Calculated properties

When ZrVBr6 in P-31m, No. 162 (at 3 GPa) is calculated with rVV10, the volume is 26 Å³ per atom.
We ran r²SCAN on RhGe2 in Pnnm, No. 58 and found that its volume is 17 Å³ per atom.
When Hf2Ti2BiSb in I4mm, No. 107 is calculated with GGA-PBEsol, the volume is 20 Å³ per atom.
We ran r2SCAN+rVV10 on C12H15ClO3 in P2_1, No. 4 and found that its volume is 8 Å³ per atom.
When AlP in P-6m2, No. 187 is calculated with GFN1-xTB (tight binding), the volume is 18 Å³ per atom.
We ran r²SCAN on NaSb5O8 in P-1, No. 2 and found that its volume is 17 Å³ per atom. Measurements on it find a volume of 16.66 Å³/atom (diffraction).
When GaBAsSb in Pmm2, No. 25 is calculated with r²SCAN, the volume is 21 Å³ per atom.
We ran r²SCAN on NdTiGe in P4/nmm, No. 129 and found that its volume is 23 Å³ per atom. In the lab, it shows a volume of 22.06 Å³/atom (diffraction).